Simulation summary

[r2SCAN] CoCrP (Pnma, orthorhombic), V_{Cr} (q = 0), chromium-rich environment: formation energy = 0.73 eV
[r2SCAN] Pt5Hf (Cmmm, orthorhombic): elastic constant (C11) = 332 GPa, elastic constant (C12) = 208 GPa, elastic constant (C13) = 205 GPa, elastic constant (C22) = 334 GPa, elastic constant (C23) = 202 GPa, elastic constant (C33) = 332 GPa
[r2SCAN] AlAg3Sr (Cmcm, orthorhombic): states at the Fermi level per eV per atom of its element (Sr 4d) = 0.54, states at the Fermi level per eV per atom of its element (Ag 4d) = 0.042, states at the Fermi level per eV per atom of its element (Al 3p) = 0.51
[r²SCAN with spin–orbit coupling] TiBaOF4 (Pbcm, orthorhombic), electrons in the conduction band (remark: The electrons are so heavy that they may hop rather than move in bands, which the calculation assumes): Seebeck coefficient at 600 K (doping 1e+18 per cm³) = -779 μV/K, Seebeck coefficient at 600 K (doping 1e+19 per cm³) = -580 μV/K, Seebeck coefficient at 600 K (doping 1e+20 per cm³) = -381 μV/K, Seebeck coefficient at 600 K (doping 1e+21 per cm³) = -176 μV/K
[r²SCAN+rVV10] YPO4(100)/InN(10-10): work of separation = 1.65 J/m², shortest distance across = 2.12 Å, interface dipole = 0.815 eV
[HSE06] Zn2NCl (Pna21, orthorhombic): calculated least direct gap = 3.54 eV [expt.: band gap 3.21 eV]
[r²SCAN+rVV10 with HSE06 band edges] ordered Mg0.4Cd0.6Te0.2S0.8 (I-4m2, tetragonal), F_{Te}, optimal growth conditions for forming the defect: formation energy with Fermi level at valence band top (charge +1) = 1.09 eV, formation energy with Fermi level at valence band top (charge -1) = 2.94 eV
[r²SCAN+U] V3NaF10 (C2/c, monoclinic): magnetisation = 0.37 T
[PBEsol] ordered K0.25Rb0.75BrF (Amm2, orthorhombic): mean electronic relative permittivity = 2.857, long-wavelength refractive index (mean over directions) = 1.690
[r2SCAN] Pd12Sn3Bi (P4/mmm): mean Bader basin volume (Pd) = 16.3 Å³, mean Bader basin volume (Sn) = 15.6 Å³, mean Bader basin volume (Bi) = 18.6 Å³
[r2SCAN] Ti5In (P-62m): nearest neighbours (Ti–Ti) = 2.91 Å, nearest neighbours (Ti–In) = 2.92 Å
[r2SCAN] AlMoV4 (P4/mmm, tetragonal): field gradient Vzz (Mo) = -0.84 ×10²¹ V/m², field gradient's asymmetry (Mo) = 0.00, quadrupole coupling size (Mo) = 0.448 MHz, highest NQR line (Mo) = 0.135 MHz, field gradient Vzz (Al) = -1.28 ×10²¹ V/m², field gradient's asymmetry (Al) = 0.00